Simulation summary

* V2NiAs [P21/m]: GGA-PBEsol formation energy -0.3 eV atom⁻¹
* SrCaLaBiO6 [P21]: r2SCANh formation energy -2.6 eV atom⁻¹
* Fr2RbAsF6 [Fm-3m]: r²SCAN formation energy -2.6 eV atom⁻¹
* Sc3FeSi3 [C2/m]: r²SCAN formation energy -0.8 eV atom⁻¹
* Pt2Zn [P63/mmc]: HSE formation energy -0.4 eV atom⁻¹
* SrSn2Bi2 [R-3m]: r2SCAN+rVV10 formation energy -0.4 eV atom⁻¹
* MnRh2Ge4 [P4/mmm]: LDA (remark: doubtful: it includes the strain energy of another functional's geometry) formation energy -0.2 eV atom⁻¹
* orthorhombic NdFeO3: HSEsol formation energy -2.8 eV atom⁻¹ [observed: formation enthalpy -1358 kJ/mol (298.15 K, solid-state electrochemical cells and DSC)]
* ReB2-type WB2: GGA-PBEsol formation energy -0.4 eV atom⁻¹
* BaZrN2 [I-42d]: SCAN formation energy -1.5 eV atom⁻¹
* Hf4Fe7Co [P-3m1]: r²SCAN formation energy -0.3 eV atom⁻¹
* Rb2Li2GeO4 [P-1]: r²SCAN formation energy -2.0 eV atom⁻¹